Calculated properties

Within HSE06 hybrid DFT, alpha-lithium azide is found to have an average volume per atom of 11.0 Å3/atom. Electrons in rock-salt lead(II) telluride (Fm3̄m) was studied in r2SCAN + SOC (remark: The undoped crystal's own electrons and holes change the coefficient by 10 μV/K or more up to 10¹⁸ per cm³ at 300 K, up to 10¹⁹ at 600 K and up to 10¹⁹ at 900 K, and the second set's often at heavier doping and lower temperature too. Those values hang on the gap, and on giving electrons and holes the same relaxation time. r2SCAN usually makes a gap too narrow. HSE06 gives these bands a gap of 0.20 eV), where its absolute Seebeck coefficient S(T = 600 K) at doping level N = 1e+18 cm⁻³ equals -52 uV/K, its absolute Seebeck coefficient S(T = 600 K) at doping level N = 1e+19 cm⁻³ equals -150 uV/K and its absolute Seebeck coefficient S(T = 600 K) at doping level N = 1e+20 cm⁻³ equals -87 uV/K. Within r2SCAN+rVV10, the CoSi₂ (111)/1L-MoSi₂N₄ junction is found to have an unrelaxed work of separation W_sep of 0.328 J m-2, an interlayer distance of 3.358 angstrom, a WF of the contact of 5.135 eV and a vacuum level with the sheet relative to that without it of -0.372 eV. Within r2SCAN meta-GGA, MgAl₂Se₄ (I4̄2m) (remark: without LO-TO splitting) is found to have a highest optical phonon frequency at Γ of 418 cm^-1. Within r2SCAN meta-GGA, Na₂In₂GeS₆ (Cc) is found to have an average volume per atom of 25.7 Å3/atom. Experiment gives it a volume of 25.07 Å³/atom (293 K, diffraction). Al₄(P₂S₆)₃ (C2) was studied in HSE06 hybrid DFT, where its calculated band gap with SOC equals 3.20 eV. Within HSE06 hybrid DFT, Tl2Mn2TiTe6 (C2/m) is found to have a calculated bandgap energy of 0.00 eV. Within r2SCAN meta-GGA, Sr₄Ag (Fdd2) is found to have an electric field gradient Vzz at Ag of 1.05 ×10²¹ V/m² and a quadrupole asymmetry parameter for silver of 0.04. Within r2SCAN+U+rVV10, Bi₂FeO(SeO₃)₂Cl₃ (P2₁/m) is found to have a magnitude of the Fe spin magnetic moment with spin-orbit coupling of 3.97 μB. Within r2SCAN+U, TlBa₂FeO₅ (Cmc2₁) is found to have a net spin moment of 0.00 μB/atom. Mo₂VReS₈ (Imm2) (+1.2% equibiaxial strain in (010)) was studied in PET-OMat-S+D3(BJ) (machine-learned potential), where its average volume per atom equals 17.5 Å3/atom. Within r2SCAN meta-GGA, TaCo₄Ga₃ (I4/mmm) is found to have a net spin moment of 0.34 μB/atom. Within PET-OMat-S (machine-learned potential), V₄NbGa₃ (I4/mmm) is found to have a C11 of 256.3 GPa, a C12 of 31.73 GPa, a C13 of 121.7 GPa, a C33 of 176.1 GPa and a C44 of 86.29 GPa. Within r2SCAN meta-GGA, Mg3Hf2Ni2 (Cmmm) is found to have a real part of the relative permittivity at 633 nm of -7.6 and an imaginary permittivity ε″ at 633 nm of 21. elemental nitrogen (Immm) (at a pressure of 3 GPa) was studied in rev-vdW-DF2 (remark: doubtful), where its harmonic average of the effective mass of holes over crystal directions equals 3.506 m₀. Within r2SCAN+rVV10, KHS₄ (P1̄) is found to have an electron effective mass for density of states calculations of 2.3 m₀, a conduction band effective density of states Nc at 300 K of 8.7e+19 per cm³, a CB1–CB2 separation of 0.54 eV, an effective hole mass of 6.0 m₀, a valence-band density-of-states effective mass of 9.8 m₀ and a Nv at 300 K of 7.7e+20 per cm³. Within r2SCAN+rVV10, a Pb substitutional on Ag (Pb_Ag) in AgCuSn (F4̄3m) (1-in-8 replacement) is found to have a substitution energy E_sub of 0.12 eV. AgSeO₄ (C2/c) was studied in r2SCAN meta-GGA, where its electron effective mass m* equals 6.50 m₀. Within r2SCAN meta-GGA, Zr₅RhZn₄ (P4/mmm) is found to have a number of 4d electrons per zirconium atom in filled states of 3.4, a band center ε_4d − EF of occupied Zr states of -2.03 eV, a number of 4d electrons per rhodium atom in filled states of 8.3, a band center ε_4d − EF of occupied Rh states of -3.19 eV, a number of 3d electrons per zinc atom in filled states of 9.9 and a band center ε_3d − EF of occupied Zn states of -7.41 eV. Within r2SCAN+U, Ca₂Cr₂O₇ (C2/m) is found to have an electric field gradient Vzz at Ca of 2.47 ×10²¹ V/m², a quadrupole asymmetry parameter for calcium of 0.54, a Ca quadrupolar coupling magnitude of 2.43 MHz, a highest-frequency Ca NQR line of 0.506 MHz, an electric field gradient Vzz at Cr of 3.39 ×10²¹ V/m² and a quadrupole asymmetry parameter for chromium of 0.71. Sr₂Au₆GeSi (Pmmn) was studied in r2SCAN meta-GGA, where its number of 5d electrons per gold atom in filled states equals 9.7, its band center ε_5d − EF of occupied Au states equals -4.98 eV, its number of 4s electrons per germanium atom in filled states equals 1.6, its band center ε_4s − EF of occupied Ge states equals -9.36 eV, its number of 4p electrons per germanium atom in filled states equals 3.4 and its band center ε_4p − EF of occupied Ge states equals -3.79 eV. Within r2SCAN+rVV10 shifted to the HSE06 gap, RbAc₂US₆ (R3) is found to have a static refractive index n(0) of 2.20, a high-frequency dielectric constant ε∞ of 4.83, a n(589 nm) of 2.31, a double refraction at long wavelengths of 0.020, a birefringence (λ = 589 nm) of 0.019 and an E_onset (direct absorption, α = 1/μm) of 3.08 eV. Within PET-MAD-S 1.6 (machine-learned potential), ZrNbZn (I4mm) is found to have an average volume per atom of 18.3 Å3/atom. Ga₄PBi₂Sb (R3m) was studied in HSE06 hybrid DFT, where its near-Fermi-level density of states (DOS, window half-width ≈ 0.2 eV) equals 0.049 states/eV per atom.